Computed values

Task: estimate the PBEsol result for orthorhombic Ta₁₁Cr in Cmmm, orthorhombic (+2.4% biaxial strain in the (001) plane, other dimensions held).
Answer: near-Fermi-level density of states (DOS, window half-width ≈ 0.4 eV) 1.309 states/eV per atom, E_strained − E_unstrained 26.68 meV per atom and average in-plane stress (σ_xx + σ_yy)/2 (tensile > 0) 9.847 GPa

Task: estimate the r²SCAN result for Sr3Co4Ge4 in I-43m.
Answer: Drude plasma frequency 1.19 eV, √⟨v_F²⟩ 2.12 ×10⁵ m/s and ρλ 81.4 ×10⁻¹⁶ Ω m²

Task: estimate the r²SCAN result for orthorhombic TlScSb₂O₈ in Cmmm, orthorhombic.
Answer: average electron effective mass 0.30 m₀

Task: estimate the r2SCAN+U+rVV10 result for tetragonal Tl₂WCl₆ in I4/mmm, tetragonal.
Answer: magnetic moment 0.00 μB per atom

Task: estimate the r2SCAN+rVV10 result for monoclinic BaBiAuSe₃ in P2₁/m, monoclinic.
Answer: hydrostatic bulk modulus 40.0 GPa

Q: What does r2SCAN+U+rVV10 give for Tutton salt (NH₄)₂Be₂NiF₈·6H₂O?
A: The spin splitting between the valence band edges is 0.37 eV and the opposite-spin conduction band edge above the CBM is 0.20 eV.

Q: What does r²SCAN give for orthorhombic ScAu₆Zn₅ in Cmmm, orthorhombic?
A: The Drude plasma frequency is 5.86 eV, the √⟨v_F²⟩ is 8.40 ×10⁵ m/s, the ρλ is 12.8 ×10⁻¹⁶ Ω m², the minimum plasma energy ħω_p is 5.18 eV, the maximum Drude plasma frequency is 6.46 eV and the best-axis ρλ is 10.9 ×10⁻¹⁶ Ω m².

Task: estimate the r²SCAN result for cubic ScSn₃ in Pm-3m, cubic.
Answer: ⟨ε_2^inter⟩ (λ = 800–2500 nm) 50.8, volume-normalized absorption cross-section of a small spherical particle in water, averaged over λ = 700–1350 nm 2.6 μm² per μm³ and volume-normalized absorption cross-section of a small spherical particle in water, averaged over λ = 400–700 nm 10.2 μm² per μm³

Task: estimate the r2SCAN+rVV10 result for Pb5SnCl12 in C2/m.
Answer: energy above the convex hull 91 meV per atom, cohesive energy 3.26 eV/atom, D_calc 4.88 g/cm3 and formation energy per atom including spin-orbit coupling -1.241 eV/atom

Task: estimate the r2SCAN+rVV10 result for arsenic trisulfide (010) [P2₁/c] deposited on Ba₃W₂O₉ (01-12) [R-3c].
Answer: work of separation 0.35 J m-2, minimum distance across the interface d_min 2.63 Å and interface dipole potential step ΔV -0.03 eV

Q: What does HISS give for tetragonal Sc₃Ag₂ in I4/mmm, tetragonal?
A: The calculated band gap is 0.00 eV.

Task: estimate the r2SCAN+rVV10 result for C18H20CuN4O6 in P-1.
Answer: shear modulus μ 5.9 GPa, Young's modulus E 15.6 GPa, Poisson's coefficient ν 0.32, D_calc 1.65 g/cm3, hydrostatic bulk modulus 10.1 GPa and elastic anisotropy (universal index) 6.7

Q: What does r²SCAN give for InVO4 in Cmcm (-1.6% uniaxial strain along [100])?
A: The total (electronic + ionic) dielectric constant is 8.8.

Q: What does r2SCAN+rVV10 with HSE06 band edges give for a H interstitial defect in monoclinic Ba₂CaAl₂As₄ in C2/m, monoclinic?
A: The (+/-) thermodynamic transition level above the valence band edge is 0.58 eV and the (+/-) thermodynamic transition level below the conduction band edge is 0.26 eV.

Task: estimate the SevenNet-l3i5 (machine-learned potential) result for rhombohedral potassium peroxydicarbonate in R-3c, rhombohedral.
Answer: lowest Γ-point phonon frequency excluding acoustic modes (imaginary reported as negative) 56.50 cm-1

Q: What does r2SCAN+U give for mullite-type BiMn₂O₅?
A: The volume is 11.7 Å³ per atom.
When BiMn2O5 (Pbam) is measured, the volume is 11.59 Å³/atom (diffraction).

Q: What does HSE12 give for tetragonal zirconia in P4₂/nmc, tetragonal (+3% uniaxial strain along [100], other dimensions held)?
A: The calculated band gap is 5.95 eV.
In the lab, unstrained ZrO2 (tetragonal, P42/nmc) shows a band gap of 5.8 eV.

Q: What does r²SCAN give for Rb2NaMgF6 in Fm-3m?
A: The bare Drude plasma energy is 1.04 eV, the first (lowest) plasmon energy is 1.04 eV, the photon-energy span of the clear window above the plasmon is 10.18 eV, the opaque-surface solar absorptance α_sol is 91 %, the luminous transmittance T_lum for a 10 nm thin film is 100 % and the mean interband ε″ (800–2500 nm) is 0.69.

Task: estimate the r2SCAN+rVV10 result for trigonal TiReSSe₃ in P3m1, trigonal.
Answer: D_calc 6.763 g/cm3, mean nearest-neighbour distance 2.486 Å, unit-cell parameter a 3.475 Å, lattice constant c 11.81 Å and average nearest-neighbor distance at the 6-coordinate Re site 2.464 Å

Q: What does r²SCAN give for orthorhombic CeGdS₃ in Pnma, orthorhombic?
A: The Gd–S nearest-neighbor distance is 2.77 Å and the Ce–S nearest-neighbor distance is 2.84 Å.

Q: What does r²SCAN give for orthorhombic SrAuAl₂ in Cmcm, orthorhombic?
A: The calculated band gap including spin-orbit coupling is 0.00 eV.

Q: What does r²SCAN give for orthorhombic Mo₂RhIr₅ in Amm2, orthorhombic?
A: The mean net atomic charge of Mo from Bader analysis is 1.18 e, the mean net atomic charge of Rh from Bader analysis is -0.19 e and the mean net atomic charge of Ir from Bader analysis is -0.44 e.

Task: estimate the r2SCAN+rVV10 result for lithium niobite (0001) [P6₃/mmc] deposited on dicalcium silicide (100) [Pnma].
Answer: work of separation 1.50 J m-2, minimum distance across the interface d_min 2.39 Å and interface dipole potential step ΔV -2.17 eV

Task: estimate the r2SCAN+U result for monoclinic Bi₂ScCrO₆ in P2₁/c, monoclinic.
Answer: mean Cr spin magnetic moment including the spin polarization it induces 3 μ_B